Crystal & Symmetry & Case & Theory & Result & measured \\
\hline
Au2 S1 & Pn3̄m & - & MACE-MPA-0 (machine-learned potential) & volume 25 Å³ per atom & volume = 21.09 Å³/atom (diffraction) \\
Cd2 O3 Ra3 S2 & R3m & gap: HSE06, wavelength: 589, thickness: 500 & r2SCAN+rVV10 & theoretical Kane energy of the transition across the least direct gap 5.15 eV & - \\
Ge2 H6 Ir1 Mg6 & P3̄m1 & - & r²SCAN & volume 14 Å³ per atom & - \\
Mn1 Ni1 P1 & Pnma & - & r²SCAN & density 6.72 g/cm³; energy above competing phases -60 meV/atom; cohesive energy 4.40 eV/atom; states at Fermi level 0.42 per eV per atom & - \\